First-principles data

Ag₄SO₄Te (P2₁3, no. 198)
functional: an optimally tuned hybrid with spin-orbit coupling
calculated band gap: 2.09 eV

GaBNAs (P6̄m2, no. 187), ε_biax = -1% in the (0001) plane
functional: GW (G₀W₀@r2SCAN)
calculated band gap: 0.39 eV

PtPdFeMg (Pmmm, no. 47), superlattice, 1/1 stacking
functional: MS-PBEl
calculated band gap: 0.00 eV

BaBiO₅As (C2/m, no. 12)
functional: DFT-HSE06
calculated band gap: 4.26 eV

TeSeO₄ (P4₂/m, no. 84)
functional: DFT-HSE06
calculated band gap: 4.82 eV

Lu₂O₃ (R3̄c, no. 167)
functional: DFT-HSE06
calculated band gap: 5.90 eV
expt.: Lu2O3 (cubic, Ia-3): band gap 5.8 eV

BiSI (P-3m1)
functional: rev-vdW-DF2
calculated band gap: 1.34 eV
expt.: BiSI (Pnma): band gap 1.5 eV (powder, room-temperature diffuse reflectance)

RuSr₂N₂ (C2/m, no. 12)
functional: DFT-HSE06
calculated band gap: 0.00 eV

Cr₂CdNdO₈ (I4̄m2, no. 119)
functional: DFT-HSE06
remark: 4f levels left out
calculated band gap: 1.71 eV

VCrO₃ (C2, no. 5)
functional: DFT-HSE06
calculated band gap: 2.82 eV

orthorhombic W₃Y₂O₁₂
functional: DFT-HSE06
calculated band gap: 6.18 eV

Sr3ScSb3 (P21/c)
functional: DFT-HSE06
calculated band gap: 1.75 eV